Compound  Symmetry  Case  Theory  Remark  Result  expt.
Np3AgTl2O12  R-3m, No. 166  -  DFT-r2SCAN  -  hull distance 80 meV atom⁻¹; cohesive energy (E_coh) 5.14 eV atom⁻¹; ρ 7.88 g/cm^3; DFT+SOC formation energy -2.163 eV atom⁻¹  -
ThTl2Te3  C2/m, No. 12  -  r2SCAN+rVV10  -  electric field gradient Vzz at Th -2.52 ×10²¹ V/m²; Th quadrupolar asymmetry parameter ηQ 0.28; abs(CQ) for Th 190 MHz; max. NQR freq. (Th) 56.0 MHz  -
Zr2NbPd9  P4/mmm  -  DFT-r2SCAN  -  m(Nb) 0.75 Bohr magnetons  -
PdTa2S6  C2/m, No. 12  hole transport  r2SCAN+SOC  The undoped crystal's own electrons and holes change the coefficient by 10 μV/K or more up to 10²⁰ per cm³ at 300 K, up to 10²⁰ at 600 K and up to 10²⁰ at 900 K, and the second set's often at heavier doping and lower temperature too. Those values, of which some even have their sign reversed, hang on the overlap, and on giving electrons and holes the same relaxation time. r2SCAN can close a real gap. HSE06 gives these bands a gap of 0.32 eV  thermoelectric power (TEP) at 300 K with doping of 1e+18 per cubic centimetre -20 μV K⁻¹; thermoelectric power (TEP) at 300 K with doping of 1e+19 per cubic centimetre -12 μV K⁻¹; thermoelectric power (TEP) at 300 K with doping of 1e+20 per cubic centimetre 55 μV K⁻¹; thermoelectric power (TEP) at 300 K with doping of 1e+21 per cubic centimetre 9 μV K⁻¹  -
HfAu  P4/nmm  -  PBEsol+SOC  -  unscreened plasma energy ħω_pl 4.3 eV; root-mean-square Fermi velocity 0.50 ×10⁶ m/s; spin-summed density of states at the Fermi energy 0.53 per eV per atom; electron-phonon coupling strength 0.26; electron–phonon transport coupling constant λtr 0.30; phonon energy at which the cumulative transport electron-phonon coupling reaches half its total 11 meV  -
Y10Si3Sb3  P-62m, No. 189  -  DFT-r2SCAN  -  Y–Si nearest-neighbor distance 2.96 Å; Y–Sb nearest-neighbor distance 3.00 Å; first-neighbor distance r(Y–Y) 3.07 Å  -
RbHf2TaO7  Pnma  -  r2SCANh  -  theoretical direct band gap 5.86 eV; ρ 7.10 g/cm^3; signed distance to the hull of all other phases (positive above) 75 meV atom⁻¹  -
FeBa2N2  C2/m, No. 12  -  r2SCAN shifted to the HSE06 gap  -  589 nm refractive index along an indicatrix axis inclined at 62° to a 2.96; real part of the refractive index for E ∥ b at 589 nm 2.97; index of refraction at 589 nm for light polarized 25° from the c-axis 3.33  -
Nb2TiAs5  C2/m, No. 12  spin-paired calculation  r2SCAN+rVV10  -  ρ 6.87 g/cm^3; cohesive energy (E_coh) 4.87 eV atom⁻¹; D(EF) 0.137 per eV per atom  -
HgMn4SeTe4  I-4, No. 82  cell parameters taken from Cd4HgSeTe4  DFT-r2SCAN  -  maximum spin magnetic moment on a single atom 4.601 Bohr magnetons  -
ZrAgLiF6  P-31c, No. 163  -  DFT-r2SCAN  -  in-plane (ab) hole effective mass 16 m₀; hole mass parallel to the c-axis 9.8 m₀  -
Bi3ScBa3  P21/c, No. 14  (1 0 0) surface plane, outermost layer BaBi, subsurface Ba  r2SCAN+rVV10  -  surface formation energy 0.55 J/m2  -
EuB2C2  I4/mcm  -  DFT-HSE06  -  theoretical band gap 0.22 eV  -
Sn3InAgAu  Pmm2, No. 25  -  HISS  -  theoretical band gap 0.00 eV  -
AgNa5S3  C2/c, No. 15  -  DFT-r2SCAN  -  enthalpy of formation -1.07 eV atom⁻¹  -
Zr2LaF11  Ibam, No. 72  hole transport  HSE06+SOC  The holes are so heavy that they may hop rather than move in bands, which the calculation assumes  thermoelectric power (TEP) at 900 K with doping of 1e+18 per cubic centimetre 859 μV K⁻¹; thermoelectric power (TEP) at 900 K with doping of 1e+19 per cubic centimetre 660 μV K⁻¹; thermoelectric power (TEP) at 900 K with doping of 1e+20 per cubic centimetre 462 μV K⁻¹; thermoelectric power (TEP) at 900 K with doping of 1e+21 per cubic centimetre 266 μV K⁻¹  -
C3H16N2O8P2  C2/c, No. 15  -  r2SCAN+rVV10  -  cell volume per atom 7.8 Å³/atom  volume 8.12 Å³/atom (diffraction)
Pt5Fe  C2/m, No. 12  -  DFT-PBEsol  -  enthalpy of formation -0.11 eV atom⁻¹  -
BiCu2Pd  Fm-3m, No. 225  -  r2SCAN+rVV10  -  enthalpy of formation 0.08 eV atom⁻¹  -
RbSO3F  Pnma, No. 62  -  DFT-r2SCAN  -  S–O nearest-neighbor distance 1.44 Å; S–F nearest-neighbor distance 1.63 Å; Rb–O nearest-neighbor distance 2.91 Å  -
TaCa2Na3O6  C2/m, No. 12  -  r2SCAN+SOC  -  SOC-induced valence-band spin splitting 0.00 meV; coefficient α of the SOC-induced valence-band spin splitting 0.00 eV Å; conduction-electron spin splitting 0.00 meV; CB spin-splitting coefficient α 0.00 eV Å  -
PtSi (210)–Au (111) interface  -  -  r2SCAN+rVV10  -  work of separation W_sep 2.29 J/m2; metal–substrate work of adhesion Wa (not exceeding 2σ_metal) 2.29 J/m2; interfacial distance 1.70 Å  -
CaYO4  Cm, No. 8  -  r2SCAN and HSE06  -  maximum thickness-shear-mode (TSM) coupling coefficient k² 1.2 %; largest thin-film piezoelectric coefficient e31,f 0.39 C/m2; max. energy harvesting FoM 1.7 GPa  -
SnCrYO6  Cc, No. 9  -  DFT-HSE06  -  maximum absolute local magnetic moment on Cr (atomic-sphere integration) 0.99 Bohr magnetons  -
AlScCs2Te4  C2, No. 5  -  DFT-PBEsol  doubtful  me* 1.10 m₀  -
Fe8Ba6S15  I4/m, No. 87  -  r2SCAN shifted to the HSE06 gap  -  static refractive index n(0) 2.76; electronic dielectric constant 7.60; refractive index at 589 nm 3.42; static electronic birefringence 0.281; optical anisotropy Δn (589 nm) 2.802; absorption threshold for vertical transitions at α = 1 μm⁻¹ 1.20 eV  -
Co3Ca4C5  P-1, No. 2  -  DFT-r2SCAN  -  elastic stiffness constant C11 171 GPa; elastic stiffness constant C12 30.6 GPa; elastic stiffness constant C13 39.1 GPa; elastic stiffness constant C22 132 GPa; elastic stiffness constant C23 93.8 GPa; elastic stiffness constant C33 114 GPa  -
ZnAg2GeTe2Se2  P1, No. 1  start: r²SCAN  G₀W₀@r2SCAN  -  min. Eg^dir (G0W0, r2SCAN start) 1.08 eV; offset of the smallest direct gap above the band gap in G0W0 starting from r2SCAN 0.00 eV  -
Ag2PtF8  C2/m  -  DFT-r2SCAN  -  B/G 3.41; longitudinal sound velocity 3.18 km s⁻¹; shear sound velocity 1.46 km s⁻¹; average sound speed v_avg 1.64 km s⁻¹; Debye temperature TD 205 K; minimal lattice thermal conductivity (k_min) 0.59 W/mK  -
Ir3Mg2Ge  R-3m, No. 166  -  DFT-r2SCAN  -  Ir 5d electron count per atom (filled states) 8.3; occupied Ir 5d band centre relative to EF -2.77 eV; Ge 4s electron count per atom (filled states) 1.4; occupied Ge 4s band centre relative to EF -9.90 eV; Ge 4p electron count per atom (filled states) 3.0; occupied Ge 4p band centre relative to EF -4.79 eV  -
Li2CaGeO4  I-42m  Li vacancy, in the growth that favours it most  r2SCAN with HSE06 band edges  further charges may be stable  formation energy (charge +1, Fermi level at VBM) 2.20 eV; formation energy (charge 0, Fermi level at VBM) 1.97 eV; formation energy (charge -1, Fermi level at VBM) 3.49 eV  -
Fe5RhAl6  Cmmm  -  DFT-r2SCAN  -  enthalpy of formation -0.36 eV atom⁻¹  -